{"formula": "CsKNa2Te2", "sg": "P4mm", "xc": "MGGAC", "remark": "doubtful", "hole mass (harmonic mean over directions) [m_e]": 1.170}
{"formula": "zirconium silicon telluride/1L germanium monosulfide contact", "xc": "r2SCAN+rVV10", "unrelaxed work of separation [J/m²]": 0.301, "spacing [Å]": 3.36, "work function of the contact [eV]": 4.91, "change of vacuum level on adding the sheet [eV]": -0.00233}
{"formula": "CaTiIrAl", "sg": "F-43m", "xc": "PET-OMAD-S (machine-learned potential)", "volume [Å³/atom]": 17}
{"formula": "In₀.₂₅Al₀.₃₇₅Ga₀.₃₇₅P/AlGaP (Al fraction 0.0625) interface (substrate: GaP(001))", "xc": "HSE06 with spin–orbit coupling", "electron barrier from the first layer into the second [eV]": 0.271, "hole barrier from the first layer into the second [eV]": -0.057, "calculated first layer's gap [eV]": 2.011, "calculated second layer's gap [eV]": 2.225}
{"formula": "LiLa2FeO6", "sg": "R-3", "case": "-0.75% uniaxial strain along [0001]", "xc": "DFT (r2SCAN)", "remark": "not the ground state", "electron effective mass [m_e]": 1.50}
{"formula": "MgTi₂O₂(PO₄)₂", "sg": "P2₁/c, monoclinic", "case": "Li substitutional on Mg", "xc": "DD-RSH-CAM", "remark": "further charges may be stable", "transition level above valence band (0/-1) [eV]": 2.60, "transition level below conduction band (0/-1) [eV]": 4.55}
{"formula": "CeTh₂N₄", "sg": "Pbam, orthorhombic", "xc": "DFT (r2SCAN)", "distance to the next valence band [eV]": 0.00}
{"formula": "glassy 90SiO₂·10CaO", "xc": "r2SCAN+rVV10", "remark": "a learned potential made the glass; the cells have voids", "Cahill-Pohl minimum thermal conductivity at 300 K [W/(m K)]": 1.0, "Cahill-Pohl minimum thermal conductivity at high temperature [W/(m K)]": 1.2, "longitudinal speed of sound [km/s]": 5.84, "transverse speed of sound [km/s]": 3.42}
{"formula": "Ba₄RhAg", "sg": "C2/c, monoclinic", "xc": "r2SCAN+rVV10", "field gradient Vzz (Rh) [×10²¹ V/m²]": 3.65, "field gradient's asymmetry (Rh)": 0.83, "field gradient Vzz (Ag) [×10²¹ V/m²]": 0.98, "field gradient's asymmetry (Ag)": 0.53}
{"formula": "RbCuZrS₃", "sg": "Cmcm, orthorhombic", "case": "on the r2SCAN structure", "xc": "hybrid DFT (HSE06)", "calculated band gap [eV]": 1.5, "experiment": "band gap 1.44 eV (diffuse reflectance)"}
{"formula": "Fe₂Co₃Ir₂", "sg": "C2/m, monoclinic", "xc": "DFT (r2SCAN)", "resistivity times mean free path along worst axis [×10⁻¹⁶ Ω m²]": 12.6, "spin polarisation of current [%]": 15}
{"formula": "glassy Hf₀.₅₃Al₀.₃₄Sr₀.₁₃O₀.₇₄₆N₀.₆₃₆", "xc": "DFT (r2SCAN)", "remark": "a learned potential made the glass", "static dielectric constant": 15.496}
{"formula": "CsRbZrTe₃", "sg": "C2/c, monoclinic", "xc": "r2SCAN+rVV10", "energy above hull [meV/atom]": 40, "cohesive energy [eV/atom]": 3.72, "density [g/cm³]": 4.54, "formation energy with spin-orbit coupling [eV/atom]": -1.199}
{"formula": "Cs₃Li₂PuCl₉", "sg": "P3̄m1, trigonal", "xc": "r2SCAN+rVV10", "hole mass (in the ab plane) [m_e]": 1.9}
{"formula": "C₁₅H₁₂N₂O₄", "sg": "P1̄, triclinic", "xc": "r2SCAN+rVV10", "energy above hull [meV/atom]": 345, "cohesive energy [eV/atom]": 5.10, "density [g/cm³]": 1.50}
{"formula": "K₃AcSb₂Se₆", "sg": "C2/m, monoclinic", "xc": "r2SCAN+rVV10", "mean Bader charge (K) [e]": 0.79, "mean Bader charge (Ac) [e]": 1.98, "mean Bader charge (Sb) [e]": 1.07, "mean Bader charge (Se) [e]": -1.08}